Calculated properties

DFT-r2SCAN run on AuGa3O6 in P4/mbm finished: atomic volume = 11.5 A^3/atom
DFT-PBE run on TlAgSe2 in P-31m finished: atomic volume = 29.4 A^3/atom [expt.: volume = 28.01 Å³/atom (diffraction)]
HISS run on MgHg3S2Te2 in R3m finished: atomic volume = 29.5 A^3/atom
DFT-r2SCAN run on NbW2Mo9 in Immm, (010)-plane biaxial strain: +0.75% finished: atomic volume = 16.0 A^3/atom
MACE-MPA-0 (machine-learned potential) run on Sc5AlGaN7 in R3m, (0001)-plane biaxial strain: -0.5% finished: atomic volume = 10.7 A^3/atom
DFT-HSE06 run on LuAgMo2O8 in P-3m1, pressurized to 10 GPa finished: atomic volume = 14.6 A^3/atom
DFT (LDA) run on AgSn in Pm-3m finished: atomic volume = 20.5 A^3/atom
DFT-r2SCAN run on Co2Si3O8 in I2_12_12_1 finished: atomic volume = 12.8 A^3/atom
DFT-HSE06 run on stannite Cu2ZnGeSe4 in I-42m, +1.5% biaxial strain in the (110) plane finished: atomic volume = 22.5 A^3/atom [expt.: unstrained Cu2ZnGeSe4 (I-42m): volume = 21.73 Å³/atom (diffraction)]
DFT-r2SCAN run on Pb3Ti2O5F4 in I4/mmm, at 16 GPa finished: atomic volume = 11.6 A^3/atom
DFT-r2SCAN run on Co3In2Ge2 in C2/m finished: atomic volume = 15.9 A^3/atom
DFT-r2SCAN run on PtNi2Ge4 in R-3m, (0001)-plane biaxial strain: -1.2% finished: atomic volume = 15.0 A^3/atom
DFT (LDA) run on AlB2N3 in Cm, (001)-plane biaxial strain: -1% finished: atomic volume = 8.3 A^3/atom
DFT-r2SCAN run on MgRu2RhIr2 in P4mm finished: atomic volume = 14.2 A^3/atom
DFT-r2SCAN run on LaMnSbO6 in P312, pressurized to 6 GPa finished: atomic volume = 12.7 A^3/atom
r²SCAN+D4 run on Li3Se4 in P-6m2 finished: atomic volume = 20.7 A^3/atom